{"compound": "Ca2ThSb2I2", "space_group": "R-3m", "system": "carriers: electrons", "method": "derived from a calculation of masses (PBEsol's bands fitted to HSE06's, without spin-orbit coupling)", "limited electron density-of-states effective mass (HSE06) [m_0]": 1.50}
{"compound": "La₄C₂Cl₅", "space_group": "Immm, orthorhombic", "method": "r2SCAN+rVV10", "crystallographic density Dx [g/cm³]": 4.66, "decomposition energy (negative if stable) [meV atom⁻¹]": -34, "cohesive energy Ec [eV per atom]": 5.57, "DOS at the Fermi level [per eV per atom]": 0.19}
{"compound": "B19 CdMg", "method": "phonons alone in r2SCAN, at 300 K", "r2SCAN electron mean free path at 300 K [nm]": 21.7}
{"compound": "Al₃InN₄", "space_group": "P3m1, trigonal", "method": "DFT (PBEsol)", "calculated smallest valence-to-conduction band gap at the same k-point [eV]": 1.378}
{"compound": "HgSrF₃", "space_group": "P3̄m1, trigonal", "method": "DFT (r2SCAN)", "crystallographic density Dx [g/cm³]": 6.38, "decomposition energy (negative if stable) [meV atom⁻¹]": 39, "cohesive energy Ec [eV per atom]": 4.03}
{"compound": "Zn₂IrMg", "space_group": "Fm3̄m, cubic", "method": "DFT (r2SCAN)", "crystallographic density Dx [g/cm³]": 10.00, "decomposition energy (negative if stable) [meV atom⁻¹]": 60, "cohesive energy Ec [eV per atom]": 3.25, "DOS at the Fermi level [per eV per atom]": 0.36}
{"compound": "BaCaTiNbO6", "space_group": "P4mm", "method": "DFT (PBE)", "remark": "doubtful: the cell and its end members may not have kept one structure", "energy relative to the composition-weighted average of Ba₂TiNbO₆ and Ca₂TiNbO₆ in their P4/mmm forms [meV atom⁻¹]": -1.494}
{"compound": "PtCo₇", "space_group": "P4/mmm, tetragonal", "method": "DFT (r2SCAN)", "formation energy per atom [eV per atom]": -0.03}
{"compound": "BaLiSb", "space_group": "P6₃/mmc, hexagonal", "method": "DFT (r2SCAN)", "V/N [Å³/atom]": 32.2, "experiment": "volume = 31.22 Å³/atom (293 K, diffraction)"}
{"compound": "ScAgSe₂", "space_group": "P3̄m1, trigonal", "method": "r2SCAN+rVV10", "crystallographic density Dx [g/cm³]": 6.00, "cohesive energy Ec [eV per atom]": 4.47, "experiment": "ScAgSe2 (orthorhombic, AgErSe2 type, P212121): density = 5.33 g/cm³ (X-ray density)"}
{"compound": "Zn₂Hg₂S₃Se", "space_group": "P3m1, trigonal", "method": "DFT (r2SCAN)", "polycrystalline shear modulus in the Voigt-Reuss-Hill approximation [GPa]": 21.38, "Hill-averaged Young's modulus [GPa]": 57.47, "c11 [GPa]": 83.95, "c12 [GPa]": 45.58, "c13 [GPa]": 43.85}
{"compound": "Mg2TiGeO6", "space_group": "R3", "system": "-1.6% biaxial strain in the (0001) plane", "method": "DFT (PBE)", "effective mass of electrons [m_0]": 1.45}
{"compound": "IrAl₂Nb", "space_group": "P4/mmm, tetragonal", "method": "DFT (r2SCAN)", "lowest optical phonon frequency at Γ (imaginary shown as negative) [cm^-1]": 105.8}
{"compound": "BeIr₂PaB", "space_group": "I4mm, tetragonal", "method": "DFT (r2SCAN)", "decomposition energy (negative if stable) [meV atom⁻¹]": 22, "DOS at the Fermi level [per eV per atom]": 0.77}
{"compound": "Sn₂MgCaSr₂", "space_group": "P4̄m2, tetragonal", "system": "temperature: 600", "method": "scattering in proportion to the density of states in r2SCAN with spin-orbit coupling", "S (undoped, T = 600 K, τ⁻¹ ∝ DOS) [μV K⁻¹]": 126}
{"compound": "Hg₂Na₃", "space_group": "P4₂/mnm, tetragonal", "method": "DFT (r2SCAN)", "crystallographic density Dx [g/cm³]": 5.77, "decomposition energy (negative if stable) [meV atom⁻¹]": 53, "cohesive energy Ec [eV per atom]": 1.01, "DOS at the Fermi level [per eV per atom]": 0.44, "experiment": "density = 5.66 g/cm³ (Hg2Na3 type, X-ray density from lattice parameters)"}
{"compound": "gamma-VH₂", "system": "ε_biax = -1.5% in the (001) plane, all other strains zero", "method": "DFT (PBEsol)", "density of states within about 0.2 eV of the Fermi energy [states/eV per atom]": 0.434, "average electron speed at the Fermi level [10⁵ m/s]": 3.669, "direction-averaged ωp [eV]": 5.297, "ħω_p,ab [eV]": 5.241, "Drude ħω_p (c-axis component) [eV]": 5.409, "orientation-averaged ρλ product [10⁻¹⁶ Ω m²]": 6.928}
{"compound": "FeOHF₂", "space_group": "I4₁22, tetragonal", "method": "r2SCAN+U", "crystallographic density Dx [g/cm³]": 2.56, "decomposition energy (negative if stable) [meV atom⁻¹]": 27}
{"compound": "rhombohedral Sb₂Se₃", "space_group": "R3̄m, rhombohedral", "system": "2D sheet, 2-layer", "method": "PBE+D4", "cleavage energy [J/m^2]": 0.40}
{"compound": "C₈H₇ONS", "space_group": "Pc, monoclinic", "method": "r2SCAN+D4", "crystallographic density Dx [g/cm³]": 1.47, "decomposition energy (negative if stable) [meV atom⁻¹]": 216}
{"compound": "Al₂InAs₂Sb", "space_group": "I4̄m2, tetragonal", "method": "DFT (PBE)", "orientationally averaged effective hole mass (harmonic average) [m_0]": 0.106}
{"compound": "NiTa₃", "space_group": "Pm3̄m, cubic", "method": "EAM (force field)", "lowest optical phonon frequency at Γ (imaginary shown as negative) [cm^-1]": 115.8}
{"compound": "Lu2YS4", "space_group": "C2/m", "method": "DFT (PBEsol)", "formation energy per atom [eV per atom]": -2.11}
{"compound": "CdZnTe2", "space_group": "P3m1", "method": "Stillinger-Weber (force field)", "V/N [Å³/atom]": 31.0}
{"compound": "sulvanite-type VCu₃Se₄", "method": "r2SCAN+rVV10", "net magnetic moment μ [Bohr magnetons per atom]": 0.00}
{"compound": "AlGaN₂", "space_group": "R3m, rhombohedral", "method": "DFT (PBE)", "effective mass of electrons [m_0]": 0.22}
{"compound": "delta-AlO₂H", "space_group": "Pmn2₁, orthorhombic", "method": "hybrid DFT (HSE06)", "calculated Eg^dir [eV]": 7.95}
{"compound": "Li4MgP2", "space_group": "R3m", "method": "DFT (r2SCAN)", "effective mass of electrons [m_0]": 0.40}
{"compound": "Ga2TeSe2", "space_group": "Cc", "method": "r2SCAN+rVV10", "V/N [Å³/atom]": 27.0, "experiment": "Ga2TeSe2 (I41md): volume = 28.26 Å³/atom (diffraction)"}
{"compound": "Zn₆Sm₂As₇", "space_group": "P3m1, trigonal", "method": "DFT (r2SCAN)", "crystallographic density Dx [g/cm³]": 6.07, "DOS at the Fermi level [per eV per atom]": 0.204}
{"compound": "CsCl-type CsBr", "space_group": "Pm3̄m, cubic", "system": "at a pressure of 2 GPa", "method": "PBEsol+D3", "orientationally averaged effective hole mass (harmonic average) [m_0]": 0.871}
{"compound": "HfAsO₄Cl", "space_group": "P4/nmm, tetragonal", "method": "DFT (r2SCAN)", "ε∞ (r2SCAN)": 3.28}